[r2SCAN+rVV10] Zn2P2Se6 (space group C2/m): B_0 = 32 GPa
[r2SCAN meta-GGA] olivine-type BeAl2O4: B_0 = 236 GPa [experiment: bulk modulus 242 GPa (chrysoberyl, single crystal, isothermal, pressure derivative assumed 4, static compression)]
[r2SCAN meta-GGA] Y4Mg3Ir (space group P4/mmm, No. 123): B_0 = 54 GPa
[EAM (force field)] Cu3Ag (space group P-6m2, No. 187): B_0 = 115 GPa
[r2SCAN meta-GGA] PtIn6Si2O9 (space group Fm-3m): B_0 = 148 GPa
[PET-OMat-S (machine-learned potential)] BaSrMg5Cu5 (space group Pmmm, No. 47): B_0 = 42 GPa
[r2SCAN+U] Cu3Mn2O8 (space group P-1, No. 2): B_0 = 77 GPa
[r2SCAN meta-GGA] Bi3O3S (space group R-3, No. 148): B_0 = 30 GPa
[HSE06 hybrid DFT] tetragonal WSi2 (space group I4/mmm): B_0 = 243 GPa [experiment: bulk modulus 222 GPa]
[r2SCAN meta-GGA] Zn2MoO4(SeO3) (space group P21, No. 4): B_0 = 47 GPa
[DFT (PBEsol)] Ba3FeTa2O9 (space group P-3m1, No. 164): B_0 = 156 GPa
[r2SCAN+rVV10] C5H10N2O2 (space group P21/c): B_0 = 15 GPa
[r2SCAN meta-GGA] Ag2FeGeS4 (space group I-4, No. 82): B_0 = 65 GPa
[DFT (PBEsol)] MgNi3C (space group Pm-3m, No. 221): B_0 = 194 GPa [experiment: bulk modulus 156.9 GPa (powder, synchrotron XRD in a diamond anvil cell to 32 GPa)]
[r2SCAN meta-GGA] BaPdIn (space group P213, No. 198): B_0 = 40 GPa
[r2SCAN meta-GGA] Ti2GaC MAX phase: B_0 = 151 GPa
[r2SCAN+rVV10] ZnGa2Te2S2 (space group C2, No. 5): B_0 = 45 GPa
[r2SCAN meta-GGA] RhPd4Al5 (space group P4/mmm, No. 123): B_0 = 179 GPa
[HSE06+D3] orthorhombic ZnSb (space group Pbca): B_0 = 63 GPa [experiment: bulk modulus 54.8 GPa (roughly, at 300 K, from ultrasonic elastic constants)]
[r2SCAN meta-GGA] TiTaRu2 (space group Fm-3m): B_0 = 252 GPa
[r2SCAN meta-GGA] CaPd3Au2 (space group P6/mmm, No. 191): B_0 = 121 GPa
[DFT (PBEsol)] Cs2ThH2S4 (space group P-1, No. 2): B_0 = 22 GPa
[r2SCAN+U] PdTi2O6 (space group P42/mnm, No. 136): B_0 = 232 GPa
[r2SCAN meta-GGA] apatite-type Ba5Os3O15Cl: B_0 = 56 GPa
[r2SCAN meta-GGA] Mo36N19 (space group Cm): B_0 = 322 GPa
[r2SCAN meta-GGA] HfMoP (space group P-62m, No. 189): B_0 = 216 GPa
[r2SCAN meta-GGA] ordered Mo0.5W0.5C (space group P-6m2, No. 187): B_0 = 383 GPa [experiment: Mo0.5W0.5C (alloy, P-6m2): bulk modulus 399.9 GPa (in situ high-pressure XRD)]
[r2SCAN meta-GGA] NiRh2Ir (space group I4/mmm): B_0 = 282 GPa
[r2SCAN meta-GGA] ordered Mg0.75Zn0.25Au (space group P4/mmm, No. 123): B_0 = 100 GPa
[r2SCAN meta-GGA] Pr2CuO4 (space group Cmce, No. 64): B_0 = 142 GPa [experiment: Pr2CuO4 (I4/mmm): bulk modulus 165 GPa (powder, 30 K, X-ray diffraction under pressure)]
[r2SCAN+U] MgCo3O6 (space group C2, No. 5): B_0 = 135 GPa
[r2SCAN meta-GGA] Sr2ZnAl7 (space group P-4m2, No. 115): B_0 = 58 GPa